With DFT (r2SCAN), we obtain for a (100) slab of NiZnSb (space group F-43m) (half a plane of Ni termination above ZnSb) an out-of-plane displacement of outer nickel atoms (positive away from the slab centre) of -0.37 Å. With DFT (r2SCAN), we obtain for NbW2Mo4 (space group C2/m) (-1.6% uniaxial strain along [001]) (remark: doubtful) an E(ε) − E(0) of 4.117 meV/atom. Calculations on Sr6CuZn5 (space group Cmmm) with DFT (r2SCAN) yield an elastic stiffness constant C44 of 19.5 GPa, an elastic stiffness constant C55 of 19.4 GPa and an elastic stiffness constant C66 of 16.4 GPa. With r2SCAN+SOC, we obtain for ordered YHf0.5Ti1.5Ir2 (space group C222) (+0.8% axial strain in the [100] direction) a calculated band gap of 0.00 eV. With r2SCAN+rVV10, we obtain for C5H5ClN4 (space group Cmce) a V/N of 10.9 Å^3/atom. Experimentally, it has a volume of 11.48 Å³/atom (298 K, diffraction). With r2SCAN+U, we obtain for Cr5O12 (space group Pbcn) a lowest optical phonon frequency ω_opt(Γ) of 83 cm⁻¹. With DFT (r2SCAN), we obtain for Hf3Fe8Zn (space group R3m) a 5d-projected electron count per Hf site in the occupied bands of 3.3, an E_F-referenced center of mass of the occupied Hf 5d partial DOS of -2.37 eV, a 3d-projected electron count per Fe site in the occupied bands of 6.8, an E_F-referenced center of mass of the occupied Fe 3d partial DOS of -2.37 eV, a 3d-projected electron count per Zn site in the occupied bands of 9.9 and an E_F-referenced center of mass of the occupied Zn 3d partial DOS of -7.16 eV. Calculations on indium arsenide with an a-Si0.8Ta0.2O2.1 overlayer with dielectric-dependent PBE0 (remark: a learned potential made the glass; this method failed its lab check) yield a calculated E_g (insulator) of 8.244 eV.